monoclinic C₁₅H₁₈Cl₂O [C2] | r2SCAN+rVV10 | electric field gradient Vzz at O 17.3 ×10²¹ V/m² | EFG asymmetry (O) 0.94 | magnitude of the O quadrupole coupling constant 10.7 MHz | highest O NQR frequency 2.87 MHz
4H-SiC with a Zr₀.₇Si₀.₃O₂ overlayer | DFT (r2SCAN) (remark: a learned potential made the glass) | ρ (insulator) 4.330 g/cc | insulator ε∞ 3.728
tetragonal Cu1 Ga1 Mg2 Te4 [I-42m] | r2SCAN's bands fitted to HSE06's (with spin-orbit coupling) | Eg used (HSE06+SOC) 1.67 eV
orthorhombic As2 O5 Zr1 [Cmc2₁] | SevenNet-0 (machine-learned potential) | bulk modulus B0 27 GPa
trigonal Ag1 Ga3 Y2 [P3m1] | DFT (r2SCAN) | bulk resistivity times mean free path along the axis where the product is largest 92.4 ×10⁻¹⁶ Ω m²
monoclinic ordered Zr₀.₅Ti₀.₅O₂ (010) surface [P2/c], slab thickness = 15.4 Å | DFT-PBEsol | theoretical direct band gap 3.310 eV; vs experiment: bulk Zr0.5Ti0.5O2 (alloy, Pbcn): band gap = 3.65 eV (diffuse reflectance at room temperature)
Ca2ZnN [Cmcm] | DFT (r2SCAN) | shear modulus 18.5 GPa | Young's modulus E 49.1 GPa | Poisson's coefficient ν 0.33 | theoretical density 3.25 g/cc | bulk modulus 44.6 GPa | universal anisotropy 5.8
orthorhombic Ba1 Cr1 S3 [Pnma] | DFT (r2SCAN) (remark: metallic, and in good metals electrons carry most of the heat) | ratio of bulk modulus to shear modulus 4.77 | longitudinal sound velocity 3.82 km/s | transverse acoustic velocity 1.55 km/s | Debye sound velocity vD 1.75 km/s | Debye temperature 186 K | minimum lattice thermal conductivity κ_min 0.49 W/(m K)
tetragonal Ca2 Ni1 O4 [I4/mmm] | r2SCAN+U | electronic DOS at the Fermi energy 0.47 per eV per atom
Rb4AuICl2 [P2/m] | DFT (r2SCAN) | temperature derivative of the valence band maximum energy at 300 K without thermal expansion 1.21 meV/K | zero-point renormalization of the valence band maximum at fixed lattice parameters 151 meV | VBM renormalization at 300 K without thermal expansion 446 meV
monoclinic ordered Rb₁.₅K₀.₅O [C2/m] | r2SCAN+rVV10 | volume per atom 24.0 Å³/atom
Mg4Pd5Zn [P4/mmm] | DFT (r2SCAN) | Pd 4d orbital occupancy per atom 9.6 | centroid of the occupied Pd 4d PDOS (EF = 0) -3.32 eV | Zn 3d orbital occupancy per atom 10 | centroid of the occupied Zn 3d PDOS (EF = 0) -7.45 eV
monoclinic Ba1 Mn1 O7 P2 [P2₁/c], T/K = 300 | r2SCAN+U | wavenumber below which modes carry 50% of the heat in a polycrystal with 100 nm grains 48 1/cm | wavenumber below which modes carry 90% of the heat in a polycrystal with 100 nm grains 171 1/cm
InAl3P3As [Cm] | DFT-PBEsol | volume per atom 22.2 Å³/atom
Zr2Co [I4/mcm] | PET-OMat-S (machine-learned potential) | lowest ω_opt(Γ) (< 0 if imaginary) 97.11 1/cm
amorphous 52.6PbO-42.1BaO-5.3Bi2O3 (mol%) | r2SCAN+rVV10 (remark: a learned potential made the glass) | harmonic phonon specific heat at 500 K 0.249 J/g·K | harmonic phonon specific heat at 600 K 0.252 J/g·K
monoclinic Ge1 Ir1 Se1 [P2₁], O_Se defect, position 2a, x/a = 0.34, y/b = 0.26, z/c = 0.94 | r2SCAN with HSE06 band edges | ZPL (h⁺ capture at q = -1) 1.18 eV | lattice relaxation energy for hole capture by the -1 charge state 0.29 eV | avg. phonon energy (h⁺ capture at q = -1) 22 meV | lower bound on the Huang–Rhys factor S for hole capture in charge state -1 13.6 | classical barrier for nonradiative hole capture in charge state -1 0.68 eV | emission peak energy for radiative hole capture in charge state -1 0.89 eV
triclinic ordered K₀.₆₂₅Na₀.₃₇₅Ta₀.₃₇₅Nb₀.₆₂₅O₃ [P1] | DFT (r2SCAN) | net spin moment 0.00 Bohr magnetons per atom
TaMoB, (001) film, about 8 Å thick (on the ordered crystal's own axes), with Re for the outermost Mo | vdW-DF3-opt1 | WF 4.29 eV
monoclinic Nb1 O8 V3 [Cm] | hybrid DFT (HSE06) | theoretical band gap 1.64 eV
cubic Hf1 In1 V4 [F-43m] | DFT (r2SCAN) | shortest V–V bond length 2.51 angstrom | NN Hf–V separation 3.03 angstrom | NN V–In separation 3.05 angstrom
Cs2Hg6S7 [P42nm] | BEEF-vdW | heat of formation -0.34 eV atom⁻¹
orthorhombic Bi1 Ga1 N1 Sc4 [Cmcm] | DFT (r2SCAN) | volume per atom 19.9 Å³/atom
cubic ordered Cd₀.₇₅Zn₀.₂₅Te [P-43m], Teᵢ defect, in the growth environment that most promotes this defect | r2SCAN+rVV10 with HSE06 band edges | formation energy for EF in the middle of the band gap 1.85 eV
rhombohedral Mg4 Ni5 Sb4 [R3m] | DFT (r2SCAN) | elastic constant C11 170 GPa | elastic constant C12 73.0 GPa | elastic constant C13 57.6 GPa | elastic constant C33 180 GPa | elastic constant C44 48.9 GPa | elastic constant C14 10.2 GPa
Gd3GaS6 [Cmc21] | HSE06, on the structure from r2SCAN | electronic contribution to the dielectric constant 5.74
monoclinic Ir1 O6 Rh1 Yb2 [C2/m] | DFT (r2SCAN) | absolute value of the spin moment μS at the Yb site (SOC included) 0.65 Bohr magnetons | absolute value of the spin moment μS at the Ir site (SOC included) 0.17 Bohr magnetons | total ms (with SOC) 1.76 μB per formula unit
tetragonal Eu(OH)Br·2H₂O [P4/nmm] | r2SCAN+rVV10 | local magnetic moment on Eu 6.81 Bohr magnetons
triclinic Ag2 Br8 Nb1 Rb1 [P-1] | DFT (r2SCAN) | bandgap (r2SCAN, SOC not included) 0.25 eV
monoclinic ordered K₁.₅Na₀.₅HfSe₃ [C2/m] | r2SCAN+rVV10 | E_hull 0.0 meV atom⁻¹ | crystal binding energy relative to isolated atoms 4.37 eV atom⁻¹ | theoretical density 5.08 g/cc | formation energy with SOC -1.577 eV atom⁻¹
Ti3PoCl7 [P3m1] | r2SCAN+U+rVV10 | hole effective mass in the ab plane 2.5 mₑ | mh* (∥ c) 5.0 mₑ
Cs4Mg2Pb2As3P [Fmm2] | PET-MAD-S 1.6 (machine-learned potential) | highest Gamma-point phonon wavenumber of the calculated cell 230.8 1/cm | Cs₂MgPbP₂–Cs₂MgPbAs₂ mixing energy (P-4m2 endmembers as reference) -0.782 meV atom⁻¹